Simulation summary

We ran r2SCAN+rVV10 on monoclinic C2H10Co2F4N2O6P2 in C2/c, monoclinic and found that its mdh* is 16 m0, its Nv at 300 K is 1.6e+21 cm^-3 and its splitting between the top valence band and the next same-spin band is 0.00 eV.

We ran r2SCAN+rVV10 on monoclinic Ga4WO6Se2 in Pm, monoclinic and found that its ΔEf is -1.72 eV atom⁻¹.

We ran PBEsol+U on monoclinic MgRuO4 in P2/c, monoclinic and found that its static εr is 25.5.

We ran DFT (r2SCAN) on cubic NbSn in P213, cubic and found that its electronic DOS at the Fermi energy is 0.41 per eV per atom.

When monoclinic CuMgF5 in C2/c, monoclinic is calculated with DFT (r2SCAN), the B/G is 2.64, the vl is 6.02 km s⁻¹, the shear-wave speed cs is 3.02 km s⁻¹, the average speed of sound is 3.39 km s⁻¹, the ΘD is 446 K and the glass limit of κ_lat is 1.3 W/(m·K).

When tetragonal ScTiSb in I4/mmm, tetragonal is calculated with r2SCAN+rVV10, the ρ is 5.70 g/cm³, the energy relative to the most stable decomposition products is 12 meV/atom, the cohesive energy is 4.80 eV atom⁻¹ and the electronic density of states at the Fermi level N(EF) is 0.55 per eV per atom.

When triclinic La2Ti3O9 in P-1, triclinic is calculated with r2SCAN shifted to the HSE06 gap, the n∞ is 2.10, the ε∞ is 4.42, the RI at 589 nm is 2.15, the birefringence in the long-wavelength limit is 0.091, the optical birefringence at 589 nm is 0.100 and the Abbe value is 29.

We ran r2SCAN + SOC on monoclinic K2Tl3InBr6 in C2/m, monoclinic and found that its valence-band spin-splitting energy is 0.00 meV, its valence-band spin-splitting coefficient α is 0.00 eV Å, its conduction-band spin splitting Δc is 0.00 meV and its coefficient α of the linear-in-k spin splitting in the conduction band is 0.00 eV Å.

When amorphous Al67B33 oxide is calculated with r2SCAN+rVV10 (remark: a learned potential made the glass), the mass density is 2.816 g/cm³, the tensile modulus is 117 GPa, the avg. CN of cations is 4.10, the average bond length is 1.704 angstrom and the per-atom formation energy is -2.98 eV atom⁻¹.

When I41/a CaWO4(001) on Pnma Sb2S3(100) is calculated with r2SCAN+rVV10 with HSE06 band edges, the valence band offset Ev(film) − Ev(substrate) is -2.68 eV and the conduction band offset Ec(film) − Ec(substrate) is 1.11 eV.

We ran rVV10 on Tl3TaS4 in I-43m and found that its unit cell dimension a is 7.751 angstrom. As measured, it has a = 7.67 Å (diffraction).

We ran r2SCAN+U on trigonal CoPtIrO6 in P-31c, trigonal and found that its rms vibrational amplitude of cobalt along a single axis at T = 0 K is 0.042 angstrom, its rms vibrational amplitude of platinum along a single axis at T = 0 K is 0.026 angstrom, its rms vibrational amplitude of iridium along a single axis at T = 0 K is 0.026 angstrom and its rms vibrational amplitude of oxygen along a single axis at T = 0 K is 0.052 angstrom.

We ran r2SCAN+rVV10 on triclinic C26H24CdF2N8O10 in P-1, triclinic and found that its conduction-band effective mass is 37.00 m0.

When a neutral vacancy on the Te sublattice (site 1 of 3) in monoclinic Pb7S3SeTe3 in Cm, monoclinic (42-atom supercell, referenced to the pure elements) is calculated with r2SCAN+rVV10 (remark: doubtful: it includes the strain energy of another functional's geometry), the formation enthalpy is 2.36 eV.

We ran PBEsol+DMFT on orthorhombic VFe in Imma, orthorhombic and found that its largest paramagnetic-state d-shell local moment at long times is 0.531 μ_B, its max. d-shell μ_inst is 1.852 μ_B and its effective mass enhancement is 1.613.

We ran r2SCAN+rVV10 on C10H14O3 in P21 and found that its B/G is 2.27, its vl is 3.69 km s⁻¹, its shear-wave speed cs is 1.95 km s⁻¹, its average speed of sound is 2.18 km s⁻¹, its ΘD is 324 K and its glass limit of κ_lat is 1.1 W/(m·K).

When rhombohedral VMn2GaO6 in R3, rhombohedral is calculated with MVS, the theoretical bandgap energy is 0.00 eV.

We ran DFT (r2SCAN) on NaLi2TiF8 in P2/m and found that its hole effective mass at 4 degrees from the crystallographic a direction is 7.8 m0 and its hole effective mass mh* at 4° from the (001) normal is 24 m0.

When monoclinic (OF2)(CF4) in Cm, monoclinic is calculated with r2SCAN+rVV10, the volume per atom is 12.8 Å^3/atom.

When hexagonal Ce3CdAlS7 in P63, hexagonal (at 300 kelvin) is calculated with DFT (r2SCAN), the intragrain lattice thermal conductivity along a for a grain size of 100 nm is 0.87 W/(m·K), the lattice thermal conductivity along the b axis within a single 100 nm grain is 0.87 W/(m·K) and the lattice thermal conductivity κL of an individual 100 nm crystallite along the c axis is 1.2 W/(m·K).

When tetragonal Eu5Pb3 in I4/mcm, tetragonal is calculated with DFT (r2SCAN), the maximum spin moment within an atomic sphere is 6.96 μ_B and the energy difference E_non-AM − EAM between the most stable non-altermagnetic and altermagnetic orders is -28 meV per magnetic atom.

When cubic In7Se2S6 in Fm-3m, cubic is calculated with DFT (r2SCAN), the volume per atom is 23.6 Å^3/atom.

We ran r2SCAN+DMFT at 600 K with a fixed double counting, paramagnetic, with an assumed rate for phonons on tetragonal V2Co3Sn2 in I4/mmm, tetragonal (remark: with mostly assumed scattering) and found that its DMFT-calculated specific electrical resistance at 600 K is 87 μΩ cm.

When hexagonal MnNb3S6 in P6322, hexagonal is calculated with r2SCAN + SOC, the magnetic anisotropy constant K is -0.26 MJ/m³, the E_MAE is -0.30 meV per magnetic atom and the spin-only saturation magnetization μ₀M_s is 0.27 T.

When triclinic Ca7Zn24SnO32 in P1, triclinic (non-spin-polarized) is calculated with B3LYP, the theoretical bandgap energy is 1.66 eV.

We ran hybrid DFT (HSE06) on phenakite-type FLiBe and found that its theoretical smallest direct gap is 10.05 eV and its theoretical band gap including spin-orbit coupling is 10.04 eV.

We ran DFT (r2SCAN) on rhombohedral Mg4Pd3As in R-3m, rhombohedral and found that its volume per atom is 16.6 Å^3/atom.

When a H interstitial defect in α-NaFeO2-type SrHfN2 is calculated with DD-RSH-CAM, the (+1/0) level relative to the valence band maximum is 1.27 eV and the (+1/0) level's depth below the conduction band minimum is 0.00 eV.

When triclinic GaTeSe2 in P1, triclinic is calculated with r2SCAN+rVV10, the volume per atom is 29.9 Å^3/atom.

When tetragonal Sm8Pd7TlSb16 in I-4m2, tetragonal is calculated with DFT (PBEsol), the elastic shear modulus is 34 GPa and the tensile modulus is 88 GPa.

We ran r2SCAN+rVV10 on monoclinic Se2S in P2/c, monoclinic and found that its theoretical bandgap energy is 1.07 eV.

When monoclinic Na2CdSnSe2S2 in C2, monoclinic is calculated with r2SCAN+D3(BJ) (remark: doubtful: it includes the strain energy of another functional's geometry), the ΔEf is -0.94 eV atom⁻¹.